First-principles data

r2SCAN+rVV10 run on Hg2IBr3 (space group R-3) finished: theoretical density = 5.96 g/cm^3, energy above the convex hull of competing phases = 53 meV atom⁻¹, E_coh = 1.67 eV/atom
DFT-LDA run on TiAlCu2 (space group P4mm, #99) finished: enthalpy of formation = -0.21 eV/atom
r2SCAN meta-GGA run on Na3V4O8 (space group Pmm2) finished: maximum local magnetic moment = 1.34 μB, saturation magnetisation μ_0M_s = 0.50 T, modulus of the electron spin polarization P(EF) = 100 %, energy by which FM order is favored over the best competing order = 0.0 meV per magnetic atom
r2SCAN meta-GGA run on monoclinic hafnium oxide finished: magnetic moment per atom = 0.00 μB/atom
DFT (PBEsol) run on SrCa8P (space group P-3m1, #164) finished: enthalpy of formation = -0.24 eV/atom
DFT (PBE) run on Y4Zr3O12 (space group P-1) finished: theoretical density = 5.33 g/cm^3, energy above the convex hull of competing phases = -29 meV atom⁻¹, E_coh = 7.37 eV/atom
HSE06 hybrid DFT run on NaBiTeO6 (space group P312, #149) finished: calculated E_gap = 2.93 eV
DFT (PBEsol) run on spinel magnesium orthogermanate, +2.25% equibiaxial strain in (001) finished: theoretical density = 4.254 g/cm^3, mean nearest-neighbour (NN) spacing = 1.871 Å, min. Mg–1NN distance = 2.048 Å, distance from Mg to its farthest first-shell neighbor = 2.105 Å, lattice strain perpendicular to the (001) planes = -1.841 % [lab value: unstrained Mg2GeO4 (spinel, Fd-3m): density = 4.389 g/cm³ (single crystal, 298 K)]
r2SCAN meta-GGA run on KMg3In2 (space group P6/mmm, #191) finished: theoretical density = 3.32 g/cm^3, energy above the convex hull of competing phases = 86 meV atom⁻¹, E_coh = 1.88 eV/atom, electronic DOS g(EF) = 0.55 per eV per atom
G0W0@r2SCAN (with r2SCAN's spin-orbit coupling added) run on Tl3PO4 (space group P63) finished: calculated smallest direct gap from G0W0 with spin-orbit coupling = 4.45 eV, calculated G0W0+SOC direct–fundamental gap difference = 0.20 eV
r2SCAN meta-GGA run on CaMg2Rh (space group Cmcm, #63) finished: integrated solar absorptance A_sol of an optically flat surface = 33 %, −ε′/ε″ (633 nm) = 0.68, reflectance at 633 nm = 62 %, light transmittance τv of a layer of thickness 10 nm under daylight illumination = 34 %, polarization-dependent reflectance difference (633 nm) = 21 points, second-highest principal plasma energy divided by the highest = 0.85
WC run on NaZnGe (space group P4/nmm, #129), with the lattice vectors of NaAlGe finished: average DOS within approximately ±0.2 eV of the Fermi level = 0.391 states/eV per atom
r2SCAN meta-GGA run on In2Ti3TeO12 (space group C2, #5) finished: shear modulus G = 83 GPa, modulus of elasticity = 215 GPa
PW91 run on Ba2LaTaO6 (space group C2/m, #12), +2% equibiaxial strain in (001) finished: elastic strain energy = 6.621 meV atom⁻¹, average of the two in-plane principal stresses (tension taken as positive) = 3.286 GPa
evGW0 from r2SCAN run on SrZn2As2 (space group P-3m1, #164) finished: smallest direct gap from eigenvalue self-consistent GW0 = 1.33 eV
r2SCAN meta-GGA run on Cs2ZrF6 (cesium hexafluorozirconate) (space group R-3m, #166) finished: magnetic moment per atom = 0.00 μB/atom
r2SCAN meta-GGA run on SrSb2O6 (strontium metaantimonate) (space group P6_3/mcm, #193) finished: r2SCAN electronic dielectric constant = 3.22
PW91+SOC run on ScGaN2 (space group P3m1), on the lattice of ScInN2 finished: electron effective mass m* = 0.17 m_e
PET-OMAD-S (machine-learned potential) run on rutile SnO2 (space group P42/mnm) finished: Hill-averaged shear modulus GH = 61.72 GPa, E_VRH = 166.4 GPa, C11 = 194.2 GPa, C12 = 178.5 GPa, C13 = 136.5 GPa, C33 = 387.4 GPa [lab value: shear modulus = 101 GPa (single crystal, Voigt-Reuss-Hill average of ultrasonic elastic constants), Young's modulus = 263 GPa (298 K), C11 = 261.7 GPa (single crystal), C12 = 177.2 GPa (single crystal), C13 = 155.5 GPa (single crystal), C33 = 449.6 GPa (cassiterite (rutile structure), 298 K)]
DFT (PBEsol) run on CuIr (space group P4/mmm, #123) finished: V/N = 12.8 Å3/atom
Boltzmann equation in PET-MAD, on a structure that the potential relaxed and DFT didn't run on AgPaO3 (space group R-3c), temperature: 300 finished: proportion of lattice thermal conductivity due to interband phonon tunnelling at 300 K (Boltzmann transport, machine-learned interatomic potential) = 8 %, 4ph share of the total scattering rate of heat-carrying phonons at 300 K (phonon BTE with an ML potential) = 12 %, phonon mean free path at 50% cumulative lattice thermal conductivity at 300 K (BTE, machine-learning potential) = 7.3 nm
VASP (PBEsol) run on MgTe, doped with 10^17.65 cm⁻³ Li, grown at 680 °C with anion share 1 finished: common logarithm of the number of holes per cubic centimeter = 16.75, decimal logarithm of the solubility in atoms per cubic centimetre = 20.91, dopant chemical potential relative to saturation = -0.538 eV
PBE+D3(BJ) run on Sn5S3Se7 (space group Cm, #8) finished: a = 13.59 Å, b = 3.790 Å, c lattice constant = 14.45 Å, theoretical density = 5.558 g/cm^3, mean nearest-neighbour (NN) spacing = 2.662 Å, β angle of the conventional unit cell = 93.98 deg
r2SCAN meta-GGA run on LuPtHg (space group P6_3/mmc, #194) finished: theoretical density = 15.35 g/cm^3, energy above the convex hull of competing phases = 165 meV atom⁻¹, E_coh = 4.25 eV/atom, electronic DOS g(EF) = 0.66 per eV per atom